Simulation summary

BaEu3H4Cl4 [I4mm] by DFT-r2SCAN => electron effective mass 0.60 electron masses
C18H20Cd2N10O12 [P-1] by r²SCAN+rVV10 => bulk over shear modulus 2.65, longitudinal sound speed 4.39 km/s, transverse sound speed 2.20 km/s, mean sound speed 2.47 km/s, Debye temperature 348 K, minimum lattice thermal conductivity 1.1 W/(m K)
CaSn(CO3)2 [P21/c] by DFT-r2SCAN => density 3.64 g/cm³, energy above competing phases 87 meV/atom, cohesive energy 5.66 eV/atom
LaPtAs [P-6m2] by MACE-MPA-0 (machine-learned potential) => lowest optical phonon at the zone centre (negative if imaginary) 25.67 cm⁻¹
TiTaSbO6 [P-1] by DFT-r2SCAN => electron effective mass 4.30 electron masses
RuMn3S6 [R-3], V_Mn^{0} (site 1 of 2), 30-atom cell by DFT-PBEsol (remark: not the ground state) => mean outward shift of the defect site's first shell of neighbours -0.075 Å, largest shift of a host atom 0.136 Å
thio-LISICON Li4GeS4 by vdW-DF-cx => volume 18.6 Å³ per atom; vs experiment: volume = 18.59 Å³/atom (diffraction)
rock-salt mercuric selenide [Fm-3m], V_Se^{0}, Se-rich by DFT-r2SCAN (remark: Another defect let the crystal relax to a form that is 8 meV per atom lower, so the crystal may be unstable, though in a metal so small a gain may come from the sampling of k-points) => unrelaxed formation energy 0.60 eV
La2ZnTi2O8 [P-4m2], at 600 K by DFT-r2SCAN => lattice thermal conductivity 3.5 W/(m K), isotopically pure lattice thermal conductivity 3.5 W/(m K), lattice thermal conductivity in 100 nm grains 2.8 W/(m K), lattice thermal diffusivity 1.2 mm²/s, isochoric heat capacity 2.91 MJ/(m³ K), heat capacity weighted anharmonic linewidth percent of frequency 6.0
C16H4F10N4 [P-1] by r²SCAN+rVV10 => volume 10.3 Å³ per atom; vs experiment: volume = 10.82 Å³/atom (100 K, diffraction)
Rh2IrInB [P4/mmm] by DFT-r2SCAN => elastic constant (C11) 410 GPa, elastic constant (C12) 123 GPa, elastic constant (C13) 130 GPa, elastic constant (C33) 466 GPa, elastic constant (C44) 84.9 GPa, elastic constant (C66) 66.8 GPa
M'-yttrium tantalate, -1% biaxial strain in the (100) plane by CHGNet 0.3.0 (machine-learned potential) => volume 12.5 Å³ per atom; vs experiment: unstrained YTaO4 (P2/c): volume = 12.25 Å³/atom (diffraction)
D022 NbGa3 by DFT-r2SCAN => interband ε2 (3 eV) 34, interband ε2 (5 eV) 18
PbS(100) (Fm-3m)/CdS(100) (F-43m) stack by r²SCAN+rVV10 with HSE06 band edges => valence offset (film less substrate) 1.49 eV
C18H14N4O2 [P-1] by r²SCAN+rVV10 => formation energy -0.10 eV per atom
RbNaPo [P4/nmm] by DFT-PBEsol (remark: doubtful) => hole mass (harmonic mean over directions) 0.832 m_e
SrLa2Rh4As4 [Pmmm] by DFT-r2SCAN => formation energy -1.10 eV per atom
La3Si2O8F [C2/c] by DFT-r2SCAN => elastic constant (C46) 1.5 GPa
CuAl3P2Se2 [P-4m2] by DFT-r2SCAN => lowest optical phonon at the zone centre (negative if imaginary) 64.93 cm⁻¹, mean lattice thermal conductivity at 300 K 9.399 W/(m K), lattice thermal conductivity across the c axis at 300 K 11.73 W/(m K), mean lattice thermal conductivity at 300 K with a single isotope of each element 9.553 W/(m K)
Mn4ZnInN2 [P-6m2] by DFT-r2SCAN => mean Bader charge (Mn) 0.97 e, mean Bader charge (Zn) -0.32 e, mean Bader charge (In) -0.31 e, mean Bader charge (N) -1.62 e
ordered ZnS0.25Te0.75 [Amm2] by DFT-r2SCAN => lowest optical phonon at the zone centre (negative if imaginary) 45.68 cm⁻¹, mean lattice thermal conductivity at 300 K 8.678 W/(m K), mean lattice thermal conductivity at 300 K with a single isotope of each element 8.969 W/(m K)
CuYSe2 [P3m1] by DFT-HSE06 => computed smallest direct gap 1.390 eV
SrPd12Si6 [R-3m] by DFT-r2SCAN => states at the Fermi level per eV per atom of its element (Sr 4d) 0.74, states at the Fermi level per eV per atom of its element (Pd 4d) 0.25, states at the Fermi level per eV per atom of its element (Si 3p) 0.49
Tl2ReOCl5 [I4mm] by r²SCAN+rVV10 => hole mass (in the ab plane) 2.6 m_e, hole mass (along c) 3.8 m_e